formula	symmetry	system	theory	remark	result	experiment
TiO2	P3_221, No. 154	-	G0W0+BSE	-	exciton binding energy (lowest direct state) 1.013 eV; spectral position of the lowest-energy bright exciton 5.340 eV; BSE refractive index at 589 nm 1.884	TiO2 (anatase, I41/amd): refractive index = 2.6 (at 589 nm, single value); TiO2 (rutile, P42/mnm): exciton binding energy = 4 meV (1.6 K, approximate, 1s exciton peak below main edge, wavelength-modulated optical absorption)
Nb6MoZn	I4/mmm, No. 139	-	DFT-r2SCAN	-	bulk resistivity times mean free path along the axis where the product is largest 10.7 ×10⁻¹⁶ Ω m²	-
Fe6BSi2	P-62m, No. 189	-	MACE-MPA-0 (machine-learned potential)	-	compression modulus 188 GPa	-
La(SeO3)F	P2_1/c, No. 14	-	DFT-r2SCAN	-	electron effective mass along b 3.9 mₑ; electron m* at 7° relative to the c axis 45 mₑ	-
melilite-type Ba2MgGe2O7	-	interstitial H atom (H(i))	DFT-HSE06	-	(+1/-1) defect level above the top of the valence band 4.03 eV; (+1/-1) defect level below the bottom of the conduction band 1.49 eV	-
C6H8N2	P2_1/c, No. 14	-	r2SCAN+rVV10	-	electron effective mass along b 1.2 mₑ; effective mass of conduction electrons along a direction inclined 2° to the reciprocal lattice vector a* 3.0 mₑ; electron m* at 2° relative to the c axis 3.9 mₑ	-
ZrGeTe3Se	Cmc2_1, No. 36	-	r2SCAN+rVV10	-	calculated VBM–CBM gap 0.6 eV	-
NiRhF6	R-3, No. 148	-	r2SCAN+U	-	C11 78.0 GPa; C12 6.1 GPa; C13 40.2 GPa; C33 107 GPa; C44 53.7 GPa; C14 -23.6 GPa	-
triclinic HfZrO4(001) [baddeleyite (001)] deposited on Ca2ZnN2(001)	-	-	r2SCAN+rVV10	-	interface separation energy 1.73 J m⁻²; shortest interatomic distance across the interface 2.22 Å; dipole-induced potential shift at the interface 3.05 eV	-
BaMnSi	P4/nmm, No. 129	-	r2SCAN+rVV10	-	d ln M/d ln V 0.23; bulk modulus B 31.1 GPa	-
Al4W5	I4/mmm, No. 139	-	EAM (force field)	doubtful: it relaxed to a cell whose proportions differ from the given one's by over 8%	G_VRH 54.20 GPa; Young's modulus E in the Hill approximation 146.7 GPa; elastic modulus C11 201.2 GPa; elastic modulus C12 159.9 GPa; elastic modulus C13 129.3 GPa; elastic modulus C33 259.2 GPa	-
ScMn2	Cmcm, No. 63	-	DFT-r2SCAN	-	μ_Sc 0.04 Bohr magnetons	-
BaMn(PO4)ClF	P2_1/c, No. 14	-	DFT-HSE06	-	calculated VBM–CBM gap 2.6 eV	-
LaSn	Cmcm	-	DFT-r2SCAN	-	C11 100 GPa; C12 30.3 GPa; C13 56.4 GPa; C22 124 GPa; C23 19.3 GPa; C33 100 GPa	-
ordered CdTe0.5Se0.25S0.25	I-42m, No. 121	-	AMSET without the carriers' screening of phonons (r2SCAN's bands fitted to HSE06's, with spin-orbit coupling)	-	μp at 600 K from AMSET 20 cm2/V·s; maximum p-type power factor at 600 K from AMSET 7.8 μW/(cm K²); S (AMSET, p = 10¹⁹ cm⁻³, T = 600 K) 341 uV/K; figure of merit zT at 600 K and optimal hole doping, using an assumed value of κl 0.32; hole mobility μh at 600 K along the second-highest-mobility axis (AMSET) 24 cm2/V·s; hole POP scattering rate at 600 K (undoped crystal) 126.5 per ps	-
Na4TlY3O8	R-3m, No. 166	-	r2SCAN shifted to the HSE06 gap	-	ordinary refractive index at 589 nm 2.00; index of refraction for c-polarized light (589 nm) 1.88	-
Sr3ScP3	P2_1/c, No. 14	interstitial Sc (Sc(i))	r2SCAN+rVV10 with HSE06 band edges	further charges may be stable	E_ZPL (hole capture, initial charge +2) 1.27 eV; lattice reorganization energy λ (h⁺ capture, initial q = +2) 0.22 eV; average vibrational quantum for hole capture by a center of charge +2 35 meV; lower bound on the electron–phonon coupling strength (Huang–Rhys S) for hole capture at defect charge +2 6.5; classical energy barrier for hole capture by multiphonon emission at charge +2 1.23 eV; Eem (radiative h⁺ capture, initial charge +2) 1.05 eV	-
La6Ni23	Fm-3m	double counting: fixed, bands: r2scan, kelvin: 600	r2SCAN+DMFT at 600 K with a fixed double counting, paramagnetic	-	Eg (DMFT, paramagnetic) 0.0 eV; mass renormalisation factor within DMFT 1.50; DMFT Sommerfeld coefficient per mole of formula units 166.1 mJ/(mol K²); largest dynamically screened local magnetic moment along a single axis in the paramagnetic phase (DMFT) 0.25 Bohr magnetons; largest unscreened (instantaneous) local moment along one axis within DMFT 1.02 Bohr magnetons	-
ThNAt	P4/nmm, No. 129	-	r2SCAN+rVV10	-	splitting of the top two valence bands 0.00 eV	-
MnNi4Zn5	P4/mmm, No. 123	-	DFT-r2SCAN	-	net spin moment 0.0 Bohr magnetons per atom	-
Hf6C	P-31m, No. 162	(2-1-11) facet	DFT-r2SCAN	-	workfunction 3.9 eV	-
Zr2Ni6Rh	C2/m, No. 12	-	DFT-r2SCAN	-	net spin moment 0.1 Bohr magnetons per atom	-
Cd31RuO16Te16	C2, No. 5	-	DFT-r2SCAN	-	calculated VBM–CBM gap 0.1 eV	-
IrGe	P4/nmm, No. 129	-	r2SCAN+rVV10	-	formation energy from the elements 0.0 eV per atom	IrGe (Pnma): formation enthalpy = -66.21 kJ/mol (direct synthesis calorimetry)